Reported measurements

| formula | cell volume V [Å³], measured |
|---|---|
| H9PdC6N5 (P-1, Z = 2, 150 K, diffraction) | 421 |
| SiO2 (β-cristobalite, Fd-3m, Z = 8, 678 K, X-ray diffraction) | 364 |